Computed values

Crystal  Symmetry  Method  Result  experimental value
LaAuPd2  R3m, #160  GGA-PBEsol  elastic tensor component C13 60.28 GPa; elastic tensor component C33 119.9 GPa; elastic tensor component C44 14.02 GPa; polycrystalline Poisson's ratio ν (Hill average) 0.391; polycrystalline longitudinal elastic wave velocity vl 3.368 km/s; aggregate shear-wave velocity VS 1.425 km/s  -
Na2Mg2AsSb  P4mm, #99  GGA-PBEsol  elastic tensor component C13 17.48 GPa; elastic tensor component C33 58.70 GPa; elastic tensor component C44 14.33 GPa; polycrystalline Poisson's ratio ν (Hill average) 0.256; polycrystalline longitudinal elastic wave velocity vl 4.158 km/s; aggregate shear-wave velocity VS 2.381 km/s  -
Sr2Cu2CdO2Se2  I4/mmm, #139  HSE  elastic tensor component C13 37.39 GPa; elastic tensor component C33 86.21 GPa; elastic tensor component C44 25.17 GPa; polycrystalline Poisson's ratio ν (Hill average) 0.296; polycrystalline longitudinal elastic wave velocity vl 4.368 km/s; aggregate shear-wave velocity VS 2.350 km/s  -
YInCO  R-3m, #166  GGA-PBEsol  elastic tensor component C13 83.28 GPa; elastic tensor component C33 216.3 GPa; elastic tensor component C44 54.40 GPa; polycrystalline Poisson's ratio ν (Hill average) 0.271; polycrystalline longitudinal elastic wave velocity vl 6.130 km/s; aggregate shear-wave velocity VS 3.434 km/s  -
NbRu2Ni  P4/mmm  HSE  elastic tensor component C13 236.4 GPa; elastic tensor component C33 385.3 GPa; elastic tensor component C44 197.4 GPa; polycrystalline Poisson's ratio ν (Hill average) 0.281; polycrystalline longitudinal elastic wave velocity vl 6.602 km/s; aggregate shear-wave velocity VS 3.646 km/s  -
ZrZnGa2  P4/mmm, #123  HSE  elastic tensor component C13 60.97 GPa; elastic tensor component C33 222.1 GPa; elastic tensor component C44 69.00 GPa; polycrystalline Poisson's ratio ν (Hill average) 0.225; polycrystalline longitudinal elastic wave velocity vl 5.296 km/s; aggregate shear-wave velocity VS 3.155 km/s  -
FePtAl2  P4/mmm, #123  LDA  elastic tensor component C13 156.2 GPa; elastic tensor component C33 350.9 GPa; elastic tensor component C44 123.3 GPa; polycrystalline Poisson's ratio ν (Hill average) 0.301; polycrystalline longitudinal elastic wave velocity vl 5.822 km/s; aggregate shear-wave velocity VS 3.105 km/s  -
V2Ru  P-3m1, #164  GGA-PBEsol  elastic tensor component C13 159.8 GPa; elastic tensor component C33 417.2 GPa; elastic tensor component C44 124.7 GPa; polycrystalline Poisson's ratio ν (Hill average) 0.294; polycrystalline longitudinal elastic wave velocity vl 6.930 km/s; aggregate shear-wave velocity VS 3.742 km/s  -
Cs3AuBr2  I4/mmm  GGA-PBEsol  elastic tensor component C13 3.27 GPa; elastic tensor component C33 28.16 GPa; elastic tensor component C44 2.80 GPa; polycrystalline Poisson's ratio ν (Hill average) 0.302; polycrystalline longitudinal elastic wave velocity vl 2.031 km/s; aggregate shear-wave velocity VS 1.081 km/s  -
B7As2Sb5  R3m, #160  GGA-PBEsol  elastic tensor component C13 38.16 GPa; elastic tensor component C33 268.4 GPa; elastic tensor component C44 85.02 GPa; polycrystalline Poisson's ratio ν (Hill average) 0.174; Vickers hardness (empirical model) 14.12 GPa; polycrystalline longitudinal elastic wave velocity vl 6.308 km/s  -
Mg2GaBiO6  R3, #146  GGA-PBEsol  elastic tensor component C13 93.14 GPa; elastic tensor component C33 248.2 GPa; elastic tensor component C44 77.19 GPa; polycrystalline Poisson's ratio ν (Hill average) 0.281; polycrystalline longitudinal elastic wave velocity vl 6.393 km/s; aggregate shear-wave velocity VS 3.527 km/s  -
YCuAu2  P4/mmm, #123  GGA-PBEsol  elastic tensor component C13 100.9 GPa; elastic tensor component C33 135.2 GPa; elastic tensor component C44 23.50 GPa; polycrystalline Poisson's ratio ν (Hill average) 0.408; polycrystalline longitudinal elastic wave velocity vl 3.368 km/s; aggregate shear-wave velocity VS 1.328 km/s  -
Cs2SiCl5Br  I4mm, #107  GGA-PBEsol  elastic tensor component C13 7.83 GPa; elastic tensor component C33 16.17 GPa; elastic tensor component C44 7.06 GPa; polycrystalline Poisson's ratio ν (Hill average) 0.269; polycrystalline longitudinal elastic wave velocity vl 2.389 km/s; aggregate shear-wave velocity VS 1.343 km/s  -
Au2TeBr6  R-3, #148  rev-vdW-DF2  elastic tensor component C13 10.77 GPa; elastic tensor component C33 23.99 GPa; elastic tensor component C44 5.25 GPa; polycrystalline Poisson's ratio ν (Hill average) 0.381  -
PuRu3B2  P6/mmm, #191  GGA-PBEsol  elastic tensor component C13 161.8 GPa; elastic tensor component C33 429.5 GPa; elastic tensor component C44 132.4 GPa; largest on-site spin moment 4.487 μB; polycrystalline Poisson's ratio ν (Hill average) 0.285; polycrystalline longitudinal elastic wave velocity vl 5.788 km/s  -
NaIrSe2  P-3m1  GAM  elastic tensor component C13 27.90 GPa; elastic tensor component C33 63.16 GPa; elastic tensor component C44 18.96 GPa; polycrystalline Poisson's ratio ν (Hill average) 0.267; polycrystalline longitudinal elastic wave velocity vl 3.571 km/s; aggregate shear-wave velocity VS 2.013 km/s  -
AgZr2Sn  I4/mmm, #139  GGA-PBEsol  elastic tensor component C13 104.7 GPa; elastic tensor component C33 161.1 GPa; elastic tensor component C44 84.07 GPa; intraband plasma frequency ωp (isotropic average) 4.101 eV; Drude plasma frequency for light polarized in the basal plane 4.657 eV; free-carrier plasma energy in the c direction 2.659 eV  -
Sc2ZrIn  P4/mmm, #123  LDA  elastic tensor component C13 71.69 GPa; elastic tensor component C33 101.0 GPa; elastic tensor component C44 75.98 GPa; polycrystalline Poisson's ratio ν (Hill average) 0.269; polycrystalline longitudinal elastic wave velocity vl 4.959 km/s; aggregate shear-wave velocity VS 2.789 km/s  -
vanadium disilicide (VSi2)  I4/mmm, #139  GGA-PBEsol  elastic tensor component C13 93.30 GPa; elastic tensor component C33 422.8 GPa; elastic tensor component C44 210.6 GPa; polycrystalline Poisson's ratio ν (Hill average) 0.203  VSi2 (P6222): Poisson's ratio = 0.158 (single crystal, Hill average of measured single-crystal elastic constants)
ZrCr2AlC2  P63/mmc, #194  r²SCAN  elastic tensor component C13 75.72 GPa; elastic tensor component C33 271.0 GPa; elastic tensor component C44 96.51 GPa; largest on-site spin moment 1.967 μB; polycrystalline Poisson's ratio ν (Hill average) 0.225; polycrystalline longitudinal elastic wave velocity vl 7.276 km/s  -
Sc2H2ClBr3  P3m1, #156  LDA  elastic tensor component C13 11.22 GPa; elastic tensor component C33 42.80 GPa; elastic tensor component C44 9.68 GPa; polycrystalline Poisson's ratio ν (Hill average) 0.248  -